Computed values

Task: estimate the PBEsol on HSE06 bands + spin-orbit coupling result for Mg2Si (space group Fm-3m) (+0.8% uniaxial strain along [111]).
Answer: electron mobility at 300 K (mean over directions) 494.4 cm²/(V s), electron mobility at 300 K (along the stress) 594.0 cm²/(V s), electron mobility at 300 K (across the stress, on average) 444.6 cm²/(V s), hole mobility at 300 K (mean over directions) 165.3 cm²/(V s), hole mobility at 300 K (along the stress) 84.20 cm²/(V s) and hole mobility at 300 K (across the stress, on average) 205.8 cm²/(V s)
Experiment gives unstrained Mg2Si (Fm-3m) an electron mobility of 405 cm²/(V s) (300 K, Hall mobility) and a hole mobility of 65 cm²/(V s) (300 K, Hall mobility).